Calculated properties

optB88-vdW predicts that LaScGa2 [P4/mmm, no. 123] ([001] axis strained uniaxially by -1%) has a volume of 22.6 A^3/atom. GAM predicts that CaPdGa2Ge [I4mm, no. 107] has a volume of 20.1 A^3/atom. r2SCAN+rVV10 predicts that NpAsTe [P2_1/m, no. 11] has a volume of 26.0 A^3/atom. r2SCAN+U predicts that NpAm6O12 [R-3, no. 148] has a volume of 15.1 A^3/atom. PBEsol gives Zr3Sn [Pm-3m, no. 221] a volume of 21.5 A^3/atom. Experimentally, Zr3Sn (Pm-3n) has a volume of 22.31 Å³/atom (diffraction). r²SCAN gives YNiB4 [Cmmm, no. 65] a volume of 9.6 A^3/atom. r2SCAN+rVV10 gives CsUO3Br [P2_1/m, no. 11] a volume of 23.4 A^3/atom. r²SCAN gives CoPd5SiB [Pmc2_1, no. 26] a volume of 13.2 A^3/atom. r²SCAN gives YZnGaO4 [P-1, no. 2] a volume of 12.3 A^3/atom. r2SCAN+rVV10 gives KGe2Cl5 [I4/mcm, no. 140] a volume of 25.4 A^3/atom. r²SCAN predicts that GdMgGa [P-62m, no. 189] has a volume of 23.0 A^3/atom. r²SCAN predicts that Mn3FeGe3 [P-31m, no. 162] has a volume of 14.8 A^3/atom. r²SCAN predicts that ZnIn [Pm-3m, no. 221] has a volume of 20.7 A^3/atom. r²SCAN gives KHf(CO3)(PO4) [P2_1, no. 4] a volume of 15.3 A^3/atom. r2SCAN+D4 gives BaAgI3 [C2/m, no. 12] a volume of 40.8 A^3/atom. r²SCAN gives AgC3O5N5 [P21/c] a volume of 12.8 A^3/atom. r²SCAN predicts that Zn6S2TeSe3 [P1, no. 1] ([001] axis strained uniaxially by +0.75%) has a volume of 22.6 A^3/atom. r²SCAN predicts that HfNb2Al [P21/m] has a volume of 18.7 A^3/atom. PBEsol predicts that Sn6SiGe3 [Imm2, no. 44] (at a pressure of 0.5 GPa) has a volume of 29.2 A^3/atom. r²SCAN gives Li4NbO4 [I4/m, no. 87] a volume of 10.6 A^3/atom. r²SCAN gives ZrNi4Rh [F-43m, no. 216] a volume of 12.6 A^3/atom. r²SCAN gives Ca2PtIrN2 [Pmmm] a volume of 16.7 A^3/atom. r²SCAN predicts that divanadium phosphide [Pnma, no. 62] has a volume of 12.5 A^3/atom. r2SCAN+rVV10 predicts that ZnIr2S5 [P2_1/m, no. 11] has a volume of 18.1 A^3/atom.